Calculated properties

| crystal | symmetry | system | method | remark | result | measured |
|---|---|---|---|---|---|---|
| magnesium zinc oxide MgZnO₂ | P6̄m2, hexagonal | uniaxial strain ε = +2.4% along [11̄00] | PBEsol | - | calculated smallest direct gap 1.847 eV | MgZnO2 (alloy, P63mc): band gap 4.5 eV (film) |
| barium oxide BaO | P4₂/mnm, tetragonal | - | HSE06 | - | calculated smallest direct gap 3.152 eV | BaO (NaCl type, Fm-3m): smallest direct gap 3.98 eV (single crystal, 2 K, direct gap at X point) |
| Ba₃HgN₂O | P4/mmm, tetragonal | - | HSE06 | - | calculated smallest direct gap 0.990 eV; shear modulus (Hill average) 31.34 GPa; Young's modulus (Hill average) 80.28 GPa; elastic constant C11 92.58 GPa; elastic constant C12 30.13 GPa; elastic constant C13 40.73 GPa | - |
| C₂₄H₂₀ClNO₂S₂ | P1̄, triclinic | - | mTASK | - | calculated smallest direct gap 1.150 eV | - |
| FGeSr | R3̄m, rhombohedral | +6.75% shear deformation between [11̄00] and [112̄0] | HSE06 | - | calculated smallest direct gap 0.972 eV; energy relative to the unstrained cell 11.16 meV/atom; shear stress 2.499 GPa | - |
| NaBa2O6At | Fm-3m | -3.6% uniaxial strain along [001], other dimensions held | DSH | - | calculated smallest direct gap 4.549 eV | - |
| SiSnTe₃ | P3̄1m, trigonal | nanosheet, 1-layer-thick film | HSE06 | doubtful | calculated smallest direct gap 0.407 eV | - |
| Mg2Zn4Se3Te3 | P3m1 | - | HSE06 | - | calculated smallest direct gap 1.596 eV | - |
| magnesium lead tin telluride MgPbSnTe₃ | P3m1, trigonal | uniaxial strain ε = +3% along [0001] | HSE06 | - | calculated smallest direct gap 1.038 eV; energy relative to the unstrained cell 4.197 meV/atom; uniaxial stress, positive in tension 1.467 GPa | - |
| C₈H₃₂N₄O₁₆P₄ | I4̄, tetragonal | P = 4 GPa | optB86b-vdW | - | calculated smallest direct gap 5.904 eV | - |
| Ba2AlTaO6 | Fm-3m | - | HSE06 | - | calculated smallest direct gap 5.231 eV; shear modulus (Hill average) 104.0 GPa; Young's modulus (Hill average) 261.1 GPa; Poisson's ratio (Hill average) 0.255; longitudinal speed of sound in a polycrystal 6.441 km/s; transverse speed of sound in a polycrystal 3.692 km/s | - |
| K2ThSnS4 | P2/m | on the lattice of Tl2ThSnS4 | HSE06 | - | calculated smallest direct gap 2.183 eV | - |
| strontium scandium oxide Sr₃Sc₄O₉ | R3̄, rhombohedral | - | M06-SX | - | calculated smallest direct gap 5.404 eV | - |
| BaSrAl4S4Se4 | C222 | at 2 GPa | MVS | - | calculated smallest direct gap 4.190 eV | - |
| 15R-SZn | - | - | HSE06 | - | calculated smallest direct gap 3.413 eV | SZn (β, F-43m): band gap 3.6 eV (0 K) |
| O3-CoNaO₂ | R3̄m, rhombohedral | biaxially strained by -2% in the (0001) plane | AM05+U | - | calculated smallest direct gap 2.465 eV | - |
| cadmium mercury zinc sulfide Cd₂Hg₂ZnS₅ | I4̄m2, tetragonal | biaxially strained by -0.5% in the (001) plane | HSE06 | - | calculated smallest direct gap 1.476 eV; energy relative to the unstrained cell 0.215 meV/atom; mean in-plane stress, positive in tension -0.283 GPa | - |
| GaAl4P2As3 | R3m | +5.4% shear strain between [11-20] and [0001] | r²SCAN | - | calculated smallest direct gap 1.933 eV | - |
| cesium sodium arsenide CsNa₂As | R3̄m, rhombohedral | - | HSE06 | - | calculated smallest direct gap 0.640 eV | - |
| Al₂AsP | P3m1, trigonal | (0001)-plane biaxial strain: +2.4%, cell clamped out of plane | HSE06 | - | calculated smallest direct gap 2.392 eV; energy relative to the unstrained cell 15.21 meV/atom; mean in-plane stress, positive in tension 4.503 GPa | - |
| MgSSeZn | R3m, rhombohedral | (112̄0) face, thickness t = 8.0 Å | HSE06@PBE | - | calculated smallest direct gap 3.538 eV | - |
| Ca2Ni3O8 | C2/m | - | HSEsol | - | calculated smallest direct gap 2.717 eV | - |
| BrSe₂ | C2/m, monoclinic | - | M06-SX | - | calculated smallest direct gap 2.139 eV | - |
| O₂Te | P4₂/mbc, tetragonal | - | LDA | - | calculated smallest direct gap 3.410 eV | O2Te (alpha-O2Te (paratellurite), P41212): smallest direct gap 3.79 eV (powder, diffuse reflectance spectroscopy) |
| MgCd2Te3 | Cmc21 | -2.25% uniaxial strain along [001] | PBEsol | - | calculated smallest direct gap 1.266 eV | - |
| Ga3Al5P7As | R3m | +0.75% biaxial strain in the (0001) plane | HSE06 | - | calculated smallest direct gap 2.579 eV; energy relative to the unstrained cell 1.141 meV/atom; mean in-plane stress, positive in tension 2.128 GPa | - |
| GaAl4Sb5 | Imm2 | - | r²SCAN | - | calculated smallest direct gap 1.515 eV | Al0.8Ga0.2Sb (alloy, F-43m): band gap 1.49 eV (300 K, cast ingot, p-type 8.6e17 to 2.8e18 cm-3, optical) |
| Sr2SnI6 | C2/m | +3% biaxial strain in the (001) plane | r2SCAN+D3(BJ) | - | calculated smallest direct gap 2.739 eV | - |
| Al6N5P | P31m | +2.4% biaxial strain in the (0001) plane | PBEsol | - | calculated smallest direct gap 2.914 eV | - |
| GeO₄Ti | I4̄m2, tetragonal | (001)-plane biaxial strain: +2.4%, cell clamped out of plane | r²SCAN | - | calculated smallest direct gap 2.960 eV | - |
| tin telluride SnTe₂ | Pa3̄, cubic | (111)-plane biaxial strain: +3%, cell clamped out of plane | HSE06 | doubtful | calculated smallest direct gap 0.545 eV | - |
| beryllium cadmium telluride BeCd₄Te₅ | Imm2, orthorhombic | - | r²SCAN | - | calculated smallest direct gap 1.446 eV | - |